Formula & Symmetry & Case & Method & Remark & Result & experiment \\
\hline
tetragonal Cu$_2$WTe$_4$ & I$\bar{4}$2m & - & r2SCAN with spin–orbit coupling & - & valence spin splitting 10 meV; valence spin splitting coefficient α 0.31 eV Å; conduction spin splitting 0.00 meV & - \\
minyulite (KAl$_2$(PO$_4$)$_2$F·4H$_2$O) & - & - & r2SCAN+rVV10 and r2SCAN & signs depend on the cell's orientation & piezoelectric stress coefficient (e15) -0.47 C/m²; piezoelectric stress coefficient (e24) -0.67 C/m²; piezoelectric stress coefficient (e31) -0.23 C/m²; piezoelectric stress coefficient (e32) -0.17 C/m²; piezoelectric stress coefficient (e33) -0.71 C/m² & - \\
tetragonal Ba$_2$Mn$_3$Sb$_2$O$_2$ & I4/mmm & - & r²SCAN & - & magnetic moment 0.00 μB per atom & - \\
SrZn2Al2 & P4/mmm & - & WC & - & density of states within about 0.2 eV of the Fermi level 0.316 states/eV per atom; shear modulus (Hill average) 48.66 GPa; Young's modulus (Hill average) 116.4 GPa; elastic constant C11 130.1 GPa; elastic constant C12 6.95 GPa; elastic constant C13 47.91 GPa & - \\
tetragonal ErZnAsO & P4/nmm & calculated at 600 K & r²SCAN & - & median speed (heat carriers along the best direction) 1.8 km/s; median lifetime (heat carriers along the best direction) 3.0 ps & - \\
monoclinic Ni$_2$WO$_4$(O$_2$) & Pc & - & r2SCAN+U & - & volume 10.2 Å³ per atom & - \\
tetragonal LiTiO$_2$(001) slab & I4$_1$/amd & - & r²SCAN & - & work function 2.27 eV & - \\
rhombohedral SiBPN$_4$ & R3 & - & r²SCAN & - & highest polar longitudinal frequency 1538 cm-1 & - \\
GaCrF6 & R-3 & - & r2SCAN+U and HSE06 & - & highest polar longitudinal frequency 696 cm-1 & - \\
ε-Cu$_3$Sn(001) slab & Pmmn & 9.6 Å thick film & r²SCAN & - & density of states within about 0.2 eV of the Fermi level 0.360 states/eV per atom & - \\
trigonal Li$_{13}$Sn$_5$(10$\bar{1}$1) slab & P$\bar{3}$m1 & terminated by half a plane of Sn, with Li, Li, Li, Li, Sn, Li, Li and Sn beneath & r²SCAN & - & surface energy 0.74 J/m² & - \\
orthorhombic MgCd$_2$ZnO$_4$ & Imma & p-type carriers & HSE06 with spin–orbit coupling & - & highest power factor over relaxation time (300 K) 51 ×10¹⁰ W/(m K² s); highest power factor over relaxation time (600 K) 110 ×10¹⁰ W/(m K² s); highest power factor over relaxation time (900 K) 140 ×10¹⁰ W/(m K² s) & - \\
Ca6MgAl & I4/mmm & (103) surface, ending in half a plane of Mg over Ca & r²SCAN & - & tensile surface stress averaged over directions 0.6 N/m & - \\
Rb2PbO3 & Pnma & - & r²SCAN & - & shear modulus 18.2 GPa; Young's modulus 48.0 GPa; Poisson ratio 0.32; density 5.79 g/cm³; hydrostatic bulk modulus 43.1 GPa; universal anisotropy index 1.3 & density = 5.84 g/cm³ (single crystal, X-ray density, X-ray diffraction) \\
two-layer pseudowollastonite (CaSiO3) & C2/c & - & HSE & - & volume 13.3 Å³ per atom & volume = 13.27 Å³/atom (diffraction) \\
LiGaW2O8 & P2/c & N on O's site, site 4g at 0.39 0.12 0.91 & r2SCAN with HSE06 band edges & further charges may be stable & zero phonon line (electron capture at charge 0) 2.67 eV; relaxation energy (electron capture at charge 0) 1.20 eV; mean phonon energy (electron capture at charge 0) 59 meV; lower bound on the Huang Rhys factor (electron capture at charge 0) 20.4; classical barrier to nonradiative capture (electron capture at charge 0) 0.45 eV; emission peak if radiative (electron capture at charge 0) 1.47 eV & - \\
cubic K$_3$SbO$_4$ & P$\bar{4}$3n & - & MACE-MPA-0 (machine-learned potential) & - & volume 21.7 Å³ per atom & - \\
cubic RbI(110)/orthorhombic BaI$_2$(101) heterojunction, lattice match 3 & - & - & r2SCAN+rVV10 with HSE06 band edges & - & valence offset (film less substrate) -0.175 eV; conduction offset (film less substrate) 0.534 eV & - \\
orthorhombic Au$_3$SiBi & Imma & - & r²SCAN & - & field gradient Vzz (Si) -1.63 ×10²¹ V/m²; field gradient's asymmetry (Si) 0.24; field gradient Vzz (Bi) -2.78 ×10²¹ V/m²; field gradient's asymmetry (Bi) 0.49; quadrupole coupling size (Bi) 28.4 MHz; highest NQR line (Bi) 4.63 MHz & - \\
trigonal In$_2$Sn$_7$ & P$\bar{3}$1m & - & r²SCAN & - & interband ε2 (0.5 eV) 153; interband ε2 (0.75 eV) 74; interband ε2 (1 eV) 40; interband ε2 (1.25 eV) 30; interband ε2 (1.5 eV) 31; interband ε2 (2 eV) 25 & - \\
cubic TaWCr$_2$ & Fm$\bar{3}$m & - & r²SCAN & - & interband ε2 (0.5 eV) 47; interband ε2 (0.75 eV) 43; interband ε2 (1 eV) 42; interband ε2 (1.25 eV) 26; interband ε2 (1.5 eV) 23; interband ε2 (2 eV) 27 & - \\
LiPd6Bi & P4/mmm & - & r²SCAN & - & states at Fermi level with spin-orbit coupling 0.65 per eV per atom & - \\
hexagonal CoB$_2$ (cobalt diboride) & P6$_3$/mmc & with the lattice vectors of RuB$_2$ & GGA-PBEsol & - & lowest optical phonon at the zone centre (negative if imaginary) 188.2 cm⁻¹ & - \\
monoclinic Sr$_8$Pt$_2$In & C2/m & - & r²SCAN & - & formation energy -0.45 eV per atom & - \\
SrPd6In6 & Immm & - & r²SCAN & - & mean Bader basin volume (Sr) 18.1 Å³; mean Bader basin volume (Pd) 19.3 Å³; mean Bader basin volume (In) 19.8 Å³ & - \\
triclinic Na$_6$PdF$_{12}$ & P$\bar{1}$ & - & r²SCAN & - & mean Bader charge (Na) 0.91 e; mean Bader charge (Pd) 1.89 e; mean Bader charge (F) -0.61 e & - \\
Ti4AgIn & Cmmm & - & r²SCAN & - & states at the Fermi level per eV per atom of its element (Ti 3d) 0.70; states at the Fermi level per eV per atom of its element (Ag 4d) 0.051; states at the Fermi level per eV per atom of its element (In 5s) 0.015; states at the Fermi level per eV per atom of its element (In 5p) 0.35 & - \\
Te-Ge-Se-Si glass (23 at.% Ge, 10 at.% Se and 5 at.% Si, balance Te) & - & - & r2SCAN+rVV10 & a learned potential made the glass & mean Born charge (Ge) 2.12 e; mean Born charge (Se) -1.63 e; mean Born charge (Si) 2.29 e; mean Born charge (Te) -0.70 e & - \\
C14H8CuF4O5 & P-1 & - & r2SCAN+rVV10 & - & hole mass (at 11° from the normal to the bc plane) 21 m_e & - \\
monoclinic La(SeO$_3$)$_2$ & P2$_1$/c & - & r²SCAN & - & magnetic moment 0.00 μB per atom & - \\
cubic NaGdCu$_6$O$_8$ & Pm$\bar{3}$ & - & r2SCAN+U & - & energy above hull 20 meV/atom; density 6.68 g/cm³ & - \\
orthorhombic SrV$_2$O$_5$ & Pmmn & calculated at 600 K & r2SCAN+U & - & lattice thermal conductivity (a) 5.0 W/(m K); lattice thermal conductivity (b) 3.9 W/(m K); lattice thermal conductivity (c) 2.4 W/(m K) & - \\